Calculated properties

Formula; Symmetry; System; Theory; Result; measured
chromium antimony triselenide (CrSbSe3); Pnma, no. 62; -; HSE06 hybrid DFT; calculated smallest direct band-gap energy Eg,dir 1.52 eV; -
O5 Ra3 S2 Sn2; I4/mmm, no. 139; -; HSE06 hybrid DFT; calculated smallest direct band-gap energy Eg,dir 1.32 eV; -
double perovskite Ba2MgWO6; Fm-3m; -; r²SCANh; "calculated smallest direct band-gap energy Eg,dir 4.23 eV; ρ 7.24 g/cc; decomposition energy (negative if stable) -53 meV/atom"; -
Ag1 Cu1 Sb2 Se4; P2_1/m, no. 11; -; HSE06 hybrid DFT; calculated smallest direct band-gap energy Eg,dir 1.27 eV; -
K2CuNiF6; P4/mmm; -; HSE06 hybrid DFT; calculated smallest direct band-gap energy Eg,dir 3.08 eV; -
Mg1 Ni1 O7 P2; P1, no. 1; -; r²SCAN+U; calculated smallest direct band-gap energy Eg,dir 3.89 eV; -
Ag2 Se1 Si1 Te2; Cmc2_1, no. 36; -; HSEsol; "calculated smallest direct band-gap energy Eg,dir 1.48 eV; calculated band gap including spin-orbit coupling 1.05 eV; ρ 5.83 g/cc; decomposition energy (negative if stable) 53 meV/atom"; -
Na1 Sb1 Se1 Te1; R3m, no. 160; -; HSE06 hybrid DFT; "calculated smallest direct band-gap energy Eg,dir 1.62 eV; calculated band gap including spin-orbit coupling 1.12 eV; calculated direct band gap with SOC 1.40 eV"; -
In3VO6; R-3; -; r²SCAN+U; calculated smallest direct band-gap energy Eg,dir 0.74 eV; -
orthorhombic calcium metagermanate perovskite; -; -; GW (G0W0 from r²SCAN); "calculated smallest direct band-gap energy Eg,dir 4.60 eV; QP weight at the VBM 0.78; Z_CBM 0.82; calculated band gap including spin-orbit coupling 4.53 eV; calculated direct band gap with SOC 4.60 eV"; -
N2 O3 Ti3; Cmc2_1, no. 36; -; HSE06 hybrid DFT; "calculated smallest direct band-gap energy Eg,dir 2.90 eV; ρ 4.06 g/cc"; -
Cs1 O12 P3 Th2; C2/c, no. 15; -; HSE06 hybrid DFT; "calculated smallest direct band-gap energy Eg,dir 6.93 eV; calculated band gap including spin-orbit coupling 6.94 eV; calculated direct band gap with SOC 6.95 eV"; -
Ca2 Hf1 S4; Cmmm, no. 65; -; HSE06 hybrid DFT; "calculated smallest direct band-gap energy Eg,dir 2.65 eV; calculated band gap including spin-orbit coupling 2.62 eV; calculated direct band gap with SOC 2.62 eV"; -
Ce1 Cl4 Ra1; C2/c, no. 15; -; HSE06 hybrid DFT; calculated smallest direct band-gap energy Eg,dir 1.01 eV; -
B1 Cs2 K1 O3; C2, no. 5; -; r2SCAN meta-GGA; calculated smallest direct band-gap energy Eg,dir 3.11 eV; -
Cs2RbMgCl5; Immm; -; HSE06 hybrid DFT; "calculated smallest direct band-gap energy Eg,dir 5.81 eV; calculated band gap including spin-orbit coupling 5.80 eV"; -
tetragonal yttrium phosphate; -; r2SCAN-optimized structure; mBJ; calculated smallest direct band-gap energy Eg,dir 7.50 eV; optical gap 8.55 eV (powder, 7 K, exciton peak in VUV luminescence excitation spectrum)
strontium thorate (SrThO3); Pnma, no. 62; -; HSE06 hybrid DFT; calculated smallest direct band-gap energy Eg,dir 5.49 eV; -
Ge2 Se4 Si1; P2_1/c, no. 14; -; r²SCAN+rVV10; calculated smallest direct band-gap energy Eg,dir 1.70 eV; -
I1 Sb5 Sr8; I-4, no. 82; -; HSE06 hybrid DFT; "calculated smallest direct band-gap energy Eg,dir 1.81 eV; calculated band gap including spin-orbit coupling 1.62 eV; calculated direct band gap with SOC 1.62 eV"; -
As1 La1 Te1; Pnma, no. 62; -; HSE06 hybrid DFT; "calculated smallest direct band-gap energy Eg,dir 0.49 eV; ρ 6.65 g/cc; decomposition energy (negative if stable) -51 meV/atom"; -
RbYS4; P4/nbm; -; HSE06 hybrid DFT; "calculated smallest direct band-gap energy Eg,dir 2.43 eV; calculated band gap including spin-orbit coupling 2.02 eV"; -
ZnSnAsP; Cc; -; HSE06 hybrid DFT; "calculated smallest direct band-gap energy Eg,dir 1.14 eV; calculated band gap including spin-orbit coupling 1.09 eV"; -
nickel cobalt pyrophosphate (NiCoP2O7); C2, no. 5; -; HSE06 hybrid DFT; calculated smallest direct band-gap energy Eg,dir 4.92 eV; -
Sb2 Sr9 Te6; P-4m2, no. 115; -; HSE06 hybrid DFT; calculated smallest direct band-gap energy Eg,dir 1.02 eV; -
Cu3 H2 Mo2 O10; P-1, no. 2; -; HSE06 hybrid DFT; calculated smallest direct band-gap energy Eg,dir 3.83 eV; -
beta-gallium oxyhydroxide; Pmn2_1, no. 31; -; HSE06 hybrid DFT; "calculated smallest direct band-gap energy Eg,dir 5.21 eV; calculated band gap including spin-orbit coupling 5.20 eV"; GaO(OH) (Pnma): band gap 4.9 eV (nanostructure, UV-vis absorption)
Cd2 Fr2 O3; C2/m, no. 12; -; HSE06 hybrid DFT; "calculated smallest direct band-gap energy Eg,dir 1.99 eV; calculated band gap including spin-orbit coupling 1.95 eV; calculated direct band gap with SOC 1.95 eV"; -
barium zincate (BaZnO2); Cmcm, no. 63; -; HSE06 hybrid DFT; "calculated smallest direct band-gap energy Eg,dir 3.87 eV; calculated band gap including spin-orbit coupling 3.87 eV"; -
C14H15BrN2O; P-1, no. 2; -; r²SCAN+rVV10; calculated smallest direct band-gap energy Eg,dir 3.44 eV; -
K1 Mn1 O5 Y2; Immm, no. 71; -; HSE06 hybrid DFT; calculated smallest direct band-gap energy Eg,dir 2.50 eV; -
Cd2 Cs1 Ge2 Rb3; Pm, no. 6; -; HSE06 hybrid DFT; "calculated smallest direct band-gap energy Eg,dir 0.61 eV; calculated band gap including spin-orbit coupling 0.56 eV"; -